Simulation summary

crystal	space group	measured	functional	formation energy [eV per atom]
aluminum hydride (AlH3)	R-3c, rhombohedral	formation enthalpy -0.0295 eV per atom (by calorimetry)	PBEsol	-0.03
Ta2InC	R3m, rhombohedral	-	r²SCAN	-0.49